Simulation summary

When tetragonal ErVO$_4$ (erbium orthovanadate) (I4$_1$/amd) is calculated with vdW-DF-cx, the C33 is 322 GPa, the C44 is 47.7 GPa and the C66 is 19.1 GPa. In the lab, ErVO4 (I41/amd) shows a C33 of 313 GPa (Brillouin scattering), a C44 of 50.1 GPa (Brillouin scattering) and a C66 of 17.7 GPa (Brillouin scattering).
We ran r2SCAN on cubic NiPdGaAl (F$\bar{4}$3m) and found that its interband part of Im ε(ω) at a photon energy of 3 eV is 14 and its interband part of Im ε(ω) at a photon energy of 5 eV is 7.5.
When a neutral Te vacancy (site 4 of 6) in In6GaTe6Se (Cm) (42-atom cell) is calculated with LDA, the electronic density of states near the Fermi level (within about 0.4 eV) is 0.370 states/eV per atom.
We ran r²SCAN and PBEsol+U on hexagonal Y$_4$MnOSe$_6$ (P6$_3$mc) and found that its piezoelectric stress coefficient e$_{33}$ maximized over crystal orientation is 0.46 C/m2, its largest longitudinal piezoelectric charge coefficient is 6.5 pC/N, its largest piezoelectric shear constant d is 16.3 pC/N, its magnitude of d$_h$ is 1.3 pC/N, its maximum longitudinal piezoelectric voltage coefficient is 30.1 mV m/N and its highest thickness coupling coefficient k_t² is 0.9 %.
When Ni$_3$Ge(110) deposited on cubic HfO$_2$(110) is calculated with r²SCAN+rVV10 with HSE06 band edges (remark: this method failed a lab check: a barrier's change between two metals on one substrate), the φ$_{Bn}$ is 2.05 eV and the φ$_{Bp}$ is 3.39 eV.
When triclinic Ba(AsF$_6$)$_2$ (barium hexafluoroarsenate) (P1) is calculated with r²SCAN+rVV10 (remark: without LO-TO splitting), the highest phonon wavenumber at q = 0 (without LO–TO splitting) is 778 cm-1.
When monoclinic TiSi$_{39}$C$_{40}$ (Cm) is calculated with HSE06, the magnetic moment is 0.00 Bohr magnetons per atom.
When orthorhombic Cd$_5$AuAg$_2$ (Immm) is calculated with r2SCAN (remark: doubtful: the cell and its end members may not have kept one structure), the excess enthalpy over a mechanical mixture of Cmmm Au$_3$Ag and Cmmm Cd$_3$Ag is -67.75 meV/atom.